Computed values

According to r²SCAN, tetragonal Fe-Au compound Fe3Au (space group P4/mmm, no. 123) has a largest atomic moment of 3.10 μB, a magnetisation of 1.90 T and a size of the spin polarisation at Fermi level of 60 %.
At the r2SCAN+U level, monoclinic ZnMo8O10 (zinc molybdenum oxide) (space group Cc, no. 9) shows a largest atomic moment of 1.65 μB, a magnetisation of 0.19 T and a lead of parallel spins over the best other order of -265 meV per magnetic atom.
At the r²SCAN level, hexagonal Ti2Mn3Si (titanium manganese silicide) (space group P6_3/mmc, no. 194) (remark: the magnetic order is undecided) shows a largest atomic moment of 2.35 μB, a magnetisation of 0.17 T and a size of the spin polarisation at Fermi level of 19 %.
At the r²SCAN level, rhombohedral Fe-Co-Al compound Fe3Co2Al3 (space group R3m, no. 160) shows a largest atomic moment of 2.89 μB, a magnetisation of 0.00 T, a size of the spin polarisation at Fermi level of 0.00 % and a lead of parallel spins over the best other order of -27 meV per magnetic atom.
According to r²SCAN, triclinic AlMo2N5 (aluminum molybdenum nitride) (space group P-1, no. 2) has a largest atomic moment of 1.25 μB, a magnetisation of 0.00 T and a lead of parallel spins over the best other order of -207 meV per magnetic atom.
According to r2SCAN+U, Fe2GaVO6 (space group P21/m) has a largest atomic moment of 3.96 μB, a magnetisation of 0.21 T and a lead of parallel spins over the best other order of -150 meV per magnetic atom.
At the r²SCAN level, trigonal Ti2Co6NiSi3 (titanium cobalt nickel silicide) (space group P-3m1, no. 164) shows a largest atomic moment of 1.43 μB, a magnetisation of 0.65 T, a size of the spin polarisation at Fermi level of 3 % and a lead of parallel spins over the best other order of 52 meV per magnetic atom.
According to r²SCAN, cubic Cd3IrO6 (cadmium iridium oxide) (space group Ia-3, no. 206) has a largest atomic moment of 1.13 μB, a magnetisation of 0.00 T and a lead of parallel spins over the best other order of -66 meV per magnetic atom.
According to r²SCAN, trigonal V-W compound V2W (space group P-3m1, no. 164) has a largest atomic moment of 0.18 μB, a magnetisation of 0.10 T and a size of the spin polarisation at Fermi level of 12 %.
At the r²SCAN level, triclinic Ba-Fe-Sn compound BaFeSn (space group P-1, no. 2) (remark: the magnetic order is undecided) shows a largest atomic moment of 2.97 μB, a magnetisation of 0.34 T and a size of the spin polarisation at Fermi level of 29 %.
According to r2SCAN+U, monoclinic VO(SeO3) (space group P2_1/c, no. 14) (remark: the magnetic order is undecided) has a largest atomic moment of 0.72 μB, a magnetisation of 0.15 T and a lead of parallel spins over the best other order of -1 meV per magnetic atom.
According to r2SCAN+U, 4H-BaMnO3 has a largest atomic moment of 2.56 μB, a magnetisation of 0.00 T and a lead of parallel spins over the best other order of -56 meV per magnetic atom. As measured, BaMnO3 (P63cm) has an ordered moment of 1.31 μB (for Mn, at 1.7 K, by neutron diffraction, on a powder).
According to r2SCAN+U, trigonal Ti2V4O9 (titanium vanadium oxide) (space group P-3c1, no. 165) has a largest atomic moment of 1.85 μB, a magnetisation of 0.00 T and a lead of parallel spins over the best other order of -83 meV per magnetic atom.
At the r²SCAN level, monoclinic Dy2FeSi2 (dysprosium iron silicide) (space group C2/m, no. 12) (remark: 4f moments left out) shows a largest atomic moment of 2.38 μB, a magnetisation of 0.00 T, a size of the spin polarisation at Fermi level of 0.00 % and a lead of parallel spins over the best other order of -77 meV per magnetic atom.
According to r²SCAN, tetragonal Fe-Ga-Al compound FeGa4Al (space group I4/mcm, no. 140) has a largest atomic moment of 1.74 μB, a magnetisation of 0.21 T, a size of the spin polarisation at Fermi level of 34 % and a lead of parallel spins over the best other order of 48 meV per magnetic atom.
According to r2SCAN+U, tetragonal Pb2MnO4 (lead manganese oxide) (space group P-42_1c, no. 114) has a largest atomic moment of 2.61 μB, a magnetisation of 0.00 T and a lead of parallel spins over the best other order of -1 meV per magnetic atom.